As measured, GaAs0.75P0.25 (alloy, F-43m) has a band gap of 1.72 eV (film, photoluminescence). We ran HSE06 on ordered GaAs0.75P0.25 (space group P-43m, #215) and found that its calculated bandgap energy is 1.8 eV.
When Tm3GaN (space group Pm-3m) is calculated with PBE (remark: 4f levels left out), the calculated bandgap energy is 0.0 eV.
When unstrained RuAl (Pm-3m) is measured, the band gap is 0 eV (metallic, no gap). When B2 RuAl (-4.5% uniaxial strain parallel to [001]) is calculated with PBEsol, the calculated bandgap energy is 0.0 eV.
When C2Si(11-20) (space group P3m1, #156) (4.4 Å thick film) is calculated with r2SCAN+rVV10 (remark: doubtful: the gap is so narrow that the bands may be crossed or inverted), the calculated bandgap energy is 0.0 eV.
We ran HSE06 on bromide of Millon's base (Hg2NBr) and found that its calculated bandgap energy is 2.1 eV.
When Na6(C2)(CN2)2 (space group C2/m, #12) is calculated with HSE06, the calculated bandgap energy is 4.7 eV.
When BP3N6 (space group P1, #1) is calculated with HSE06, the calculated bandgap energy is 5.4 eV.
We ran PBEsol on Sr2Bi (space group I4/mmm, #139) and found that its calculated bandgap energy is 0.0 eV.
When Rb2AgCoCl6 (space group Fm-3m, #225) is calculated with HSE06, the calculated bandgap energy is 2.1 eV.
When InGaAl2N4 (space group I-4) is calculated with LDA, the calculated bandgap energy is 2.1 eV.
We ran HSE06 on TlSiH2Cl (space group P21/m) and found that its calculated bandgap energy is 3.1 eV.
Experimentally, As2Te0.5Se2.5 (alloy, amorphous) has an optical gap of 1.13 eV (298 K, photon energy where absorption coefficient is about 8 cm-1, optical transmission). When ordered As2Te0.5Se2.5 (space group P21, #4) is calculated with HSE06, the calculated bandgap energy is 1.9 eV.
As measured, unstrained K (bcc, Im-3m) has a band gap of 0 eV (a metal, no gap). We ran r2SCAN on K (space group Im-3m) (-2.4% biaxial strain in the (110) plane) and found that its calculated bandgap energy is 0.0 eV.
When ThTe5 (space group Cmcm) is calculated with r2SCAN+rVV10, the calculated bandgap energy is 0.0 eV.
When tetragonal PbTiO3 (space group P4mm, #99) (-1% equibiaxial strain in (001)) is calculated with GW (G0W0@LDA), the calculated bandgap energy is 3.3 eV.
Experiment gives C (diamond, Fd-3m) a band gap of 5.47 eV (undoped). We ran GW (G0W0@PBE) on C (space group Fd-3m) (at 6 GPa) and found that its calculated bandgap energy is 5.6 eV.
When TiAgGa2 (space group P-6m2, #187) is calculated with r2SCAN, the calculated bandgap energy is 0.0 eV.
We ran PBE on La4O5Se (space group P-3m1) and found that its calculated bandgap energy is 2.5 eV.
When Cs2SbCl6 (space group P4/mmm, #123) is calculated with HSE06, the calculated bandgap energy is 0.0 eV.
When LiSbP2Se6 (space group P21, #4) is calculated with G0W0 with spin-orbit coupling, the calculated bandgap energy is 2.4 eV.
We ran HSE06 on BiAu3S3 (space group R3c, #161) and found that its calculated bandgap energy is 1.7 eV.
When Zr2TlN (space group P63/mmc) is calculated with r2SCAN+rVV10, the calculated bandgap energy is 0.0 eV.
We ran HSE06 on Rb2BeHfO4 (space group I-4) and found that its calculated bandgap energy is 5.2 eV.
In the lab, MgO (magnesia, Fm-3m) at ambient pressure shows a band gap of 7.8 eV. We ran GW (G0W0@PBE) on MgO (space group Fm-3m) (at 6 GPa) and found that its calculated bandgap energy is 7.6 eV.
We ran HSE03 on Zr2As2S (space group P-3m1, #164) and found that its calculated bandgap energy is 0.8 eV.
We ran HSE06@PBE on Lu2InSbO6 (space group R3, #146) and found that its calculated bandgap energy is 3.3 eV.
We ran PBEsol on ordered Hf0.25Ti0.75 (space group Pm-3m, #221) and found that its calculated bandgap energy is 0.0 eV.
We ran HSE06 on RbBiO2 (space group C2/c, #15) and found that its calculated bandgap energy is 3.0 eV.
When Fe2OBr4 (space group P-1, #2) is calculated with r2SCAN+U+rVV10, the calculated bandgap energy is 2.1 eV.
When zinc-blende Sn0.5Ge0.5 (+3% (001) biaxial strain, out-of-plane dimension fixed) is calculated with revPBE, the calculated bandgap energy is 0.0 eV.
When Cs3VTe2S2 (space group Fmm2, #42) is calculated with HSE06, the calculated bandgap energy is 2.0 eV.
When Li4ScMgBi3 (space group R3m) is calculated with HSE06, the calculated bandgap energy is 0.3 eV.